Computed values

We ran r²SCAN+rVV10 on Rb3LaDy2Te6 (C2/m) and found that its atomic volume is 37.9 A^3/atom.
We ran r²SCAN on Y2Sc2O (P4/mmm) (at a pressure of 8 GPa) and found that its atomic volume is 19.9 A^3/atom.
When NaCu2O2 (Pnma) is calculated with r²SCAN+rVV10, the atomic volume is 11.5 A^3/atom.
When Pb5Mg2Se2Te5 (R3m) (biaxial ε_∥ = +1%, (0001) plane) is calculated with GGA-PBEsol, the atomic volume is 30.0 A^3/atom.
When LaSb (P4/mmm) is calculated with r²SCAN, the atomic volume is 31.3 A^3/atom. When LaSb (Fm-3m) is measured, the volume is 33.93 Å³/atom (diffraction).
When NaLiAu2Pb2Te4 (P2) (-2% [100] uniaxial strain) is calculated with r²SCAN, the atomic volume is 31.0 A^3/atom.
We ran r²SCAN+rVV10 on Cs2HgNbBr6 (R-3m) and found that its atomic volume is 42.4 A^3/atom.
When Rb4As2O7 (C2) is calculated with r²SCAN, the atomic volume is 19.1 A^3/atom.